Calculated properties

* Zn2Mn3O8 (Pmn21): r2SCAN+U occupation n_3d per Zn atom 9.9, Zn 3d-band center vs. VBM (occupied states) -4.51 eV, occupation n_3d per Mn atom 4.8, Mn 3d-band center vs. VBM (occupied states) -4.08 eV, occupation n_2p per O atom 5.0, O 2p-band center vs. VBM (occupied states) -3.23 eV
* Ta3W(PO4)6 (R3, no. 146), 300 K: r2SCAN+U heat capacity at constant volume (Cv) 1.87 MJ/(m³ K)
* CoPt2Cu (P4/mmm, no. 123): HSE06 hybrid DFT net spin moment 0.68 Bohr magnetons per atom
* RuIn3 (P42/mnm, no. 136), (110) biaxial strain, ε = -2.4%: r2SCAN meta-GGA frequency of the lowest Γ-point optical mode (negative values denote imaginary frequencies) 51.34 1/cm, average κL at 300 K 4.181 W/(m K), in-plane (⊥ c) lattice thermal conductivity at 300 K 4.431 W/(m K), lattice thermal conductivity κL along c at 300 K 3.680 W/(m K), directionally averaged lattice thermal conductivity at 300 K without isotope scattering 4.197 W/(m K) [lab value: unstrained RuIn3 (P42/mnm): thermal conductivity 2 W/(m K) (polycrystal, 290 K, steady state); unstrained RuIn3 (P42/mnm): thermal conductivity 5.5 W/(m K) (300 K, less the electrons' part, lattice part)]
* RbKHgO2 (I4mm, no. 107): r2SCAN meta-GGA E_form -1.17 eV atom⁻¹
* Li2GeSeS2 (Cmc21, no. 36): r2SCAN meta-GGA theoretical minimum direct band gap 2.78 eV
* In5GaAsPSb4 (Cm, no. 8), under uniaxial strain of +1% in the [100] direction, other dimensions fixed: PET-MAD-S 1.6 (machine-learned potential) frequency of the lowest Γ-point optical mode (negative values denote imaginary frequencies) 37.95 1/cm
* Ba2ScUO6 (Fm-3m, no. 225): HSE06 hybrid DFT theoretical energy band gap 4.03 eV
* MgRh2Ga (Fm-3m, no. 225): r2SCAN meta-GGA real part of the dielectric constant at a wavelength of 633 nm -1.4, imaginary part of the dielectric function at 633 nm 16
* CuPtS2 (Pmna, no. 53): r2SCAN meta-GGA volume 18.3 Å3/atom
* AuSbO3 (C2/m, no. 12): GW (G₀W₀@HSE06) Z factor at the valence band edge 0.80, Z_CBM 0.82
* Ta2Nb2Mo3 (R-3m, no. 166): r2SCAN meta-GGA reflectance at 450 nm 59 %, reflectance at 550 nm 60 %, reflectance at 633 nm 61 %, reflectance at 650 nm 62 %
* ScPd6Zn (P4/mmm): r2SCAN meta-GGA real part of the dielectric constant at a wavelength of 633 nm 7.7, imaginary part of the dielectric function at 633 nm 23
* La3NiGa3Sn2 (P-62m): r2SCAN meta-GGA orbital-resolved DOS at EF for Sn 5p (eV⁻¹ per Sn atom) 0.34
* FePd9Ag2 (P4/mmm): r2SCAN+rVV10 electronic density of states near the Fermi level (within about 0.4 eV) 0.810 states/eV per atom, spin polarization near EF -26.16 %, maximum local spin moment 3.609 Bohr magnetons
* zinc-blende gallium monoarsenide, Pd interstitial defect, under the most favorable growth conditions for the defect: r2SCAN with HSE06 band edges (remark: further charges may be stable) E_f(q = +3, EF = E_VBM) 2.69 eV, E_f(q = +2, EF = E_VBM) 2.17 eV, E_f(q = 0, EF = E_VBM) 2.06 eV
* AgZn2AlSe4 (I-42m, no. 121), substitutional In impurity at the Zn site: HSE06 hybrid DFT (remark: further charges may be stable) (0/1+) CTL above the VBM 2.19 eV, (0/1+) CTL below the CBM 0.03 eV
* Zn2SnO4 (dizinc stannate) (Cmmm, no. 65), substitutional Sb impurity at the Sn site, under the most favorable growth conditions for the defect: r2SCAN with HSE06 band edges (remark: further charges may be stable) E_f(q = +1, EF = E_VBM) -2.45 eV
* Y2Pt9Sb (P4/mmm): r2SCAN meta-GGA L* 79, a* 0.00, CIE b* -4, chroma C* 4
* In3OCl7 (P3m1, no. 156): r2SCAN+rVV10 formation energy relative to the convex hull 62 meV per atom, E_coh 3.28 eV atom⁻¹, mass per unit volume 3.87 g/cm^3
* MgMn6Ge6 (Immm, no. 71): r2SCAN meta-GGA N(EF) 0.35 per eV per atom
* Sr2RuRhSi2 (P-4m2, no. 115): PET-MAD-S 1.6 (machine-learned potential) shear modulus (VRH average) 43.11 GPa, Young's modulus E in the Hill approximation 101.2 GPa, elastic stiffness coefficient c11 149.1 GPa, elastic stiffness coefficient c12 40.13 GPa, elastic stiffness coefficient c13 23.39 GPa, elastic stiffness coefficient c33 54.62 GPa
* Sr(NH3)2Br2 (C2/m, no. 12): HSE06 hybrid DFT theoretical energy band gap 5.68 eV
* Ca4RhPd2 (R-3m): r2SCAN meta-GGA reflectance at 450 nm 53 %, reflectance at 550 nm 65 %, reflectance at 633 nm 64 %, reflectance at 650 nm 65 %